DFT results

ZnSiN₂ [R3m, #160] | SevenNet-l3i5+D3(BJ) (machine-learned potential) | isotropic shear modulus μ (Hill approximation) 85.57 GPa | Young's modulus E in the Hill approximation 224.2 GPa | C11 337.8 GPa | C12 133.9 GPa | C13 110.2 GPa | C33 386.2 GPa
CsNaMoSe4 [I-4] | r²SCAN+rVV10 | ρ 4.06 g/cc | cohesive energy 3.54 eV atom⁻¹
CrScC₂ [P6₃/mmc, #194] | r2SCAN | ρ 4.83 g/cc | cohesive energy 6.07 eV atom⁻¹ | Fermi-level density of states 0.37 per eV per atom
TaZrB₂ [P4/mmm, #123] | PBEsol | ρ 9.443 g/cc | average nearest-neighbour interatomic distance 2.346 angstrom | cell parameter a 3.318 angstrom | c lattice constant 4.692 angstrom | average of the 6 shortest interatomic distances from the B site 2.346 angstrom
Sc₃ErO₆ [Ia3̄, #206] | HSE06 (remark: 4f levels left out) | theoretical band-gap energy 5.5 eV
InScN₂ [R3̄m, #166] | TPSS | mh* (harmonic average over directions) 0.413 m₀
InIr₂Nb₂Sb [I4̄2d, #122] | PBE | atomic volume 20 Å³ per atom
AlYN₂ [P3m1, #156] | PET-MAD-S 1.6 (machine-learned potential) | C44 35.04 GPa | Poisson's ratio (Voigt–Reuss–Hill average) 0.361 | longitudinal sound speed in the polycrystalline material 6.831 km/s | polycrystalline transverse sound velocity 3.189 km/s | ΘD (elastic) 440.3 K
cubic BaSnO3 [Pm-3m] | r²SCANh | theoretical minimum direct band gap 3.00 eV | theoretical SOC-corrected band gap 2.54 eV | ρ 7.23 g/cc | formation energy with respect to competing phases -38 meV per atom [measured: smallest direct gap 3.57 eV (cubic perovskite, single crystal, 300 K, STEM-EELS), band gap 2.99 eV (cubic perovskite, single crystal, 300 K, optical absorption), density 7.23 g/cm³ (cubic perovskite, calculated from measured lattice constant)]
UTeO₆ [P2₁/c, #14] | HSE06+D3 | theoretical minimum direct band gap 3.46 eV | ρ 6.82 g/cc | formation energy with respect to competing phases 36 meV per atom
zinc-blende CdTe | PBEsol | atomic volume 34 Å³ per atom [measured: volume 34.01 Å³/atom (diffraction)]
Al₂PbTe₄ [I4̄, #82] | r²SCAN+rVV10 | ρ 5.46 g/cc | formation energy with respect to competing phases 61 meV per atom | cohesive energy 3.41 eV atom⁻¹
AlGaN₂ [P4/mmm, #123], uniaxial [001] strain of -2% | PET-OMat-S (machine-learned potential) | minimum optical phonon frequency ω_min at the Γ point (imaginary modes negative) 211.8 cm-1 | direction-averaged lattice contribution to the thermal conductivity at room temperature 19.76 W m⁻¹ K⁻¹ | κ_lat ⊥ c at room temperature 21.68 W m⁻¹ K⁻¹ | lattice thermal conductivity κL along c at room temperature 15.92 W m⁻¹ K⁻¹ | orientation-averaged phonon thermal conductivity at room temperature for isotopically pure material 19.89 W m⁻¹ K⁻¹
Sc3TiS4 [Pm-3m] | r2SCAN | maximum local magnetic moment 1.45 μB | μ_0M_s 0.00 T | absolute spin polarisation at the Fermi level 0.0 % | min(E_non-FM) − EFM -191.4 meV per magnetic atom
body-centered cubic Rb, at 1.5 GPa | PBE+SOC | DOS within ~0.2 eV of EF 0.889 states/eV per atom | average vF 6.579 10⁵ m/s
HgI₂ [C2/m, #12] | HSE06 | theoretical band-gap energy 2.6 eV [measured: HgI2 (P42/nmc): band gap 2.13 eV (300 K)]